compound	space group	case	measured	functional	remark	volume [Å³/atom]
NaLa2AlS5	Cmc21	-	-	DFT-r2SCAN	-	22.6
YFeB (yttrium iron boride)	P4/nmm	+3% biaxial strain in the (001) plane	-	MS1	doubtful	16.2
Rb2AgAcBr6	P21/c	-	-	r2SCAN+rVV10	-	35.6
Si5GeS12	C2	-	-	DFT-PBEsol	-	25.5
Ca2Ru2O7 (calcium ruthenium oxide)	Ima2	-	-	DFT-r2SCAN	-	12.1
Y4AsBi3	Cmmm	-	-	DFT (LDA)	-	27.6
Cu3Ge4O10(OH)2	P-1	-	-	r2SCAN+U+rVV10	-	11.3
CH6N6O5	P-1	-	volume = 9.10 Å³/atom (293 K, diffraction)	r2SCAN+rVV10	-	8.5